SrPtAu2In (space group Imm2) by r²SCAN => perceptual lightness L* 79, CIELAB a* 2, CIE 1976 b* coordinate 2, chroma C* 3
Bi2Mo3O12 (space group P21/c) by r²SCAN => ratio of bulk to shear moduli (K/G) 1.84, compressional wave velocity 3.82 km/s, S-wave velocity VS 2.14 km/s, average speed of sound 2.39 km/s, Debye temperature θD 294 K, κL,min 0.77 W/m-K
NbVS4 (space group Pm) by r2SCAN+rVV10 => computed band gap 0.43 eV
Sr2CuTaS5 (space group Cmc21) by r²SCAN => Cu-site Vzz -4.37 ×10²¹ V/m², ηQ(Cu) 0.73, unsigned quadrupole coupling constant (QCC) of Cu 23.2 MHz, highest ν_NQR(Cu) 12.6 MHz, Ta-site Vzz -33.6 ×10²¹ V/m², ηQ(Ta) 0.07
K2Zn(SeO3)2 (space group R-3m) by r²SCAN => cell volume per atom 14.8 A^3/atom
MnHfO3 (space group R-3), (10-17)-oriented surface, terminated by O over Mn, O and HfO by r2SCAN+U => occupied surface-state energy relative to the VBM 0.15 eV, depth of empty surface states below the conduction band minimum 0.46 eV, scalar surface stress ½ Tr f (positive if tensile) 0.6 N/m
BaRhIrSn2 (space group I-4m2) by GGA-PBEsol => cell volume per atom 23.3 A^3/atom
Hf3N4 (space group R-3m) by HSE => computed band gap 2.00 eV; vs experiment: Hf3N4 (I-43d): band gap = 1.8 eV (at an unstated temperature, by x-ray absorption and emission)